At the r2SCAN+rVV10 level, HgPuBr6 [C2/m] shows a normalized first moment of the occupied Br 4p projected density of states about the VBM of -1.63 eV.
According to r2SCAN+rVV10 with HSE06 band edges, the face-centered cubic Al(100)/tetragonal Cu2WS4(001) contact (remark: this method failed a lab check: a barrier's change between two metals on one substrate) has an n-type Schottky barrier height of 0.60 eV and a p-type Schottky barrier height of 1.71 eV.
At the PET-OMat-S (machine-learned potential) level, Br3Cs2I3Mo [P-3m1] (+1% biaxial strain in the (0001) plane) shows a volume of 43.3 Å³ per atom.
At the HSE06 level, Rb3NaCr2Br9 [P-3m1] shows a computed smallest direct band-gap energy E_g,dir of 0.41 eV.
At the r2SCAN level, Cr2S4Zr [C2/m] (spins ferromagnetic) shows a magnetic moment of 1.04 μB/atom.
At the r2SCAN level, Ti on Si's site in amorphous Si2N2O (mean over sites, Fermi level at the valence band's top, against ω-Ti and Si) (remark: the same calculation in HSE06 failed its lab check in oxides; a learned potential made the glass) shows a ΔE_f (charge state +1) of -0.05 eV, a ΔE_f (charge state 0) of -0.15 eV, a ΔE_f (charge state -1) of 2.33 eV and a ΔE_f (charge state -2) of 5.71 eV.
At the r2SCAN shifted to the HSE06 gap + SOC level, B5F3O7Pb [Cmc21] shows a threshold energy for direct absorption of 1 per micrometer of 6.30 eV, a computed absorption threshold measured from the band-gap energy of 0.08 eV, a threshold energy for direct absorption of 10 per micrometer of 6.36 eV, a direct contribution to the absorption coefficient at 589 nm of 0.00 per μm and an ideal solar cell efficiency for a 0.5 μm thick absorber with direct absorption only of 0.0 %.
According to r2SCAN with HSE06 band edges, SiGe(100) contacted by VPt3 (remark: this method failed its lab check) has an n-type Schottky barrier height of 0.69 eV and a p-type Schottky barrier height of 0.35 eV.
According to r2SCAN+rVV10 with HSE06 band edges, interstitial H in KInBr3 [P-3] has a number of unpaired spins in charge state +1 of 0.00, a number of unpaired spins in charge state 0 of 1 and a number of unpaired spins in charge state -1 of 0.00.
According to r2SCAN, AlAu3Pd [C2/m] has a C46 of -6.0 GPa.
At the PET-OMat-S+D3(BJ) (machine-learned potential) level, ordered GeTe0.5S1.5 [C2] (+1% uniaxial strain along [010], other dimensions held) shows a strain energy of 0.332 meV atom⁻¹ and an applied uniaxial stress (σ > 0 for tension) of 0.418 GPa.
At the HSE06 level, Cl4FeTl2 [P21] shows a maximum absolute local magnetic moment on Fe (atomic-sphere integration) of 3.47 Bohr magnetons.
According to Boltzmann equation in r2SCAN+rVV10, Ga3AsS3 [Cm] (temperature: 300) has a mean phonon thermal conductivity κ_ph at 300 K calculated using r2SCAN with van der Waals corrections of 13.0 W/m·K, a lowest directional κ_L at 300 K (r2SCAN, phonon BTE) of 12.16 W/m·K, a max/min LTC anisotropy at 300 K (DFT-r2SCAN + BTE) of 1.16, a ⟨Γ/ω⟩ (phonon BTE, r2SCAN, 300 K) of 0.75 % and a wave-like tunneling fraction of the lattice thermal conductivity at 300 K from the Boltzmann transport equation with r2SCAN of 0.55 %.
At the r2SCAN+U+rVV10 level, Cl8O2Se4Te3W2 [Cc] shows a magnetic polarization J of 0.048 T.
According to r2SCAN, Sr2LaPt [Amm2] has an electric field gradient V_zz at La of 12.1 ×10²¹ V/m², a quadrupole asymmetry parameter for lanthanum of 0.23, a La NQCC (absolute value) of 60.3 MHz and a La NQR frequency ν_NQR (highest line) of 12.8 MHz.
At the r2SCAN+rVV10 level, InPd5Se2 [I4/mmm] (remark: metallic, and in good metals electrons carry most of the heat) shows a B/G of 1.97, a speed of sound (longitudinal) of 3.30 km/s, a shear wave velocity of 1.81 km/s, a Debye-averaged speed of sound of 2.02 km/s, a θ_D of 229 K and an amorphous limit of the lattice thermal conductivity of 0.56 W/m·K.
At the WC level, HgO8S2Sr [R-3] shows a computed electronic band gap of 2.78 eV.
According to r2SCAN, Ba3Cd3Pd [Imm2] has a shear modulus of elasticity of 10 GPa and a Young's modulus of 25 GPa.
According to r2SCAN+U, BiCo4O8 [C2/m] has a shear modulus of elasticity of 70.9 GPa, a Young's modulus of 180 GPa, a negative ratio of transverse to axial strain of 0.27, a theoretical density of 6.29 g cm⁻³, an incompressibility K of 127 GPa and a universal elastic anisotropy index of 1.3.
At the HSE06 level, the indium 3d5/2 core state in luzonite-type In0.25Ga0.75As shows a VBM-referenced binding energy (BE) of 441.24 eV.
According to r2SCAN, a substitutionally disordered alloy of Mo0.5Cr0.5P4 [C2/c] has an avg. NN spacing (Mo–P) of 2.43 Å and an avg. NN spacing (Cr–P) of 2.37 Å.
At the PBEsol level, the (025) surface of YbSc4O6 [Cmcm] shows a surface energy of 1.18 J/m^2.
According to HSE06, CsNiPaTe3 [P21/m] has a computed electronic band gap of 0.79 eV.
At the r2SCAN level, Ag2GeS2Se [Cmc21] shows a C11 of 68.4 GPa, a C12 of 47.0 GPa, a C13 of 40.9 GPa, a C22 of 75.5 GPa, a C23 of 45.1 GPa and a C33 of 82.9 GPa.
At the r2SCAN+rVV10 level, monolayer InSe on Cu(111) shows an unrelaxed separation energy per unit area of 0.865 J/m^2, a monolayer–substrate separation of 2.30 Å, a WF of the contact of 4.71 eV and a change in E_vac after adding the 2D layer of -0.307 eV.
According to r2SCAN+U, the (001) surface of Th2S3-type Ti2O3 [Pnma] (ending in TiO over O) has a surface energy of 2.02 J/m^2.
According to r2SCAN, AgAu3Pd3 [P63/m] has an unscreened free-carrier plasma energy ħω_p of 4.74 eV, a lowest bare plasma energy over all polarisations of 4.54 eV, a lowest volume plasmon energy E_p of 22.59 eV, a −ε′/ε″ (633 nm) of 0.34, a fraction of incident sunlight absorbed by an opaque specimen of 37 % and a visible light transmittance of a 10 nm film of 26 %.
At the r2SCAN level, GaMgSb [Pnma] shows a ħω_p of 1.34 eV, a v_F,rms of 4.69 ×10⁵ m/s, a ρ_0λ product of 140 ×10⁻¹⁶ Ω m², a minimum unscreened plasma frequency of 1.19 eV, a plasma frequency along the direction where it is highest of 1.58 eV and a figure of merit ρλ along the optimal transport axis of 104 ×10⁻¹⁶ Ω m².
According to r2SCAN+rVV10 with HSE06 band edges, the NbSe2/1L-PtTe2 junction (remark: this method failed a lab check: a barrier's change between two contacts, against spectra) has an n-type Schottky barrier height of 0.972 eV and a p-type Schottky barrier height of -0.321 eV.
At the r2SCAN+D3(BJ) level, C32H22Br2O2 [P-1] shows a distance from O to its farthest first-shell neighbor of 1.207 Å.
According to r2SCAN+D4, O3Sb2 [P21/m] (at 4 GPa) has a computed electronic band gap of 2.82 eV. When O3Sb2 (Fd-3m) at ambient pressure is measured, the optical gap is 4.0 eV (roughly, for indirect transitions, at an unstated temperature, by optical measurements).
At the r2SCAN level, DyAgSn [P63mc] shows a 298 K rms displacement ⟨u_c²⟩^(1/2) of dysprosium atoms of 0.082 Å, a root-mean-square displacement of dysprosium perpendicular to the c axis at 298 K of 0.086 Å, a 298 K rms displacement ⟨u_c²⟩^(1/2) of silver atoms of 0.114 Å, a root-mean-square displacement of silver perpendicular to the c axis at 298 K of 0.092 Å, a 298 K rms displacement ⟨u_c²⟩^(1/2) of tin atoms of 0.085 Å and a root-mean-square displacement of tin perpendicular to the c axis at 298 K of 0.080 Å.